Within r2SCAN meta-GGA, thortveitite-type cadmium pyroarsenate (C2/m) is found to have a Vzz(Cd) of 5.65 ×10²¹ V/m², a (Vxx − Vyy)/Vzz at the Cd site of 0.58, a Vzz(As) of 15.7 ×10²¹ V/m², a (Vxx − Vyy)/Vzz at the As site of 0.08, an abs(CQ) for As of 118 MHz and a highest zero-field quadrupole resonance frequency of the As nuclei of 59.2 MHz.
Within r2SCAN meta-GGA, Zr3InN (Cmcm) is found to have a nitrogen 2p occupation number per atom of 4.0 and a barycentre of the filled part of the N 2p band referenced to the Fermi energy of -4.96 eV.
Within r2SCAN meta-GGA, SrCoRhSi₂ (I4̄m2) is found to have an enthalpy of formation of -0.7 eV/atom.
Within r2SCAN with spin–orbit coupling, CoNi₂ (Pnma) is found to have a spin magnetization of 1.22 T.
Within r2SCAN meta-GGA, Co₂Ru₂Ir₅ (P1̄) is found to have a mean Bader effective charge QB of Co of 0.45 e, a mean Bader effective charge QB of Ru of 0.20 e and a mean Bader effective charge QB of Ir of -0.26 e.
The (001) face of Li₄UO₅ (I4/m) (outermost layer Li₄UO₅, subsurface Li₄UO₅) was studied in r2SCAN meta-GGA, where its depth of empty surface states below the conduction band minimum equals 0.13 eV and its scalar surface stress ½ Tr f (positive if tensile) equals 1.0 N/m.
Within r2SCAN meta-GGA, SrNi4As2 (R-3m) is found to have a Fermi-level DOS projected onto Sr 4d orbitals (per eV per Sr atom) of 0.23, a Fermi-level DOS projected onto Ni 3d orbitals (per eV per Ni atom) of 0.74, a Fermi-level DOS projected onto As 4s orbitals (per eV per As atom) of 0.022 and a Fermi-level DOS projected onto As 4p orbitals (per eV per As atom) of 0.32.
Within r2SCAN meta-GGA, amorphous Ge24Ga12Se64 (remark: a learned potential made the glass) is found to have a low-frequency dielectric constant of 9.373.
alpha-silver gallium oxide (R3̄m) (-3% strain applied along the [0001] axis) was studied in PET-MAD-S 1.6 (machine-learned potential), where its average volume per atom equals 12 Å^3/atom. Experimentally, unstrained AgGaO2 (Pna21) has a volume of 13.59 Å³/atom (293 K, diffraction).
ordered Hf₀.₅Zr₀.₅NiCuIn (P4̄m2) was studied in r2SCAN meta-GGA, where its mean Bader effective charge QB of Hf equals 1.50 e, its mean Bader effective charge QB of Zr equals 1.47 e, its mean Bader effective charge QB of Ni equals -0.88 e, its mean Bader effective charge QB of Cu equals -0.58 e and its mean Bader effective charge QB of In equals -0.03 e.
Y₂Ru₂CP₂ (C2/m) was studied in r2SCAN meta-GGA, where its Vzz(C) equals -2.72 ×10²¹ V/m², its (Vxx − Vyy)/Vzz at the C site equals 0.19, its Vzz(P) equals 3.73 ×10²¹ V/m² and its (Vxx − Vyy)/Vzz at the P site equals 0.44.
In₂ZrF₆ (C2/m) (+1% strain applied along the [100] axis) was studied in r2SCAN meta-GGA, where its frequency of the lowest Γ-point optical mode (negative values denote imaginary frequencies) equals 30.34 cm⁻¹ and its mean long-wavelength refractive index equals 1.778.